First-principles data

We ran r2SCAN on LaMg14Al in Amm2, orthorhombic and found that its N(EF) is 0.40 per eV per atom. We ran PBEsol on wolframite-type NiMoO4 in P2/c and found that its maximum site-projected spin moment is 1.454 μB and its median of the optical transition energies is 2.714 eV. As measured, NiMoO4 (C2/m) has an ordered moment of 1.62 μB (for Ni, 1.5 K, neutron powder diffraction).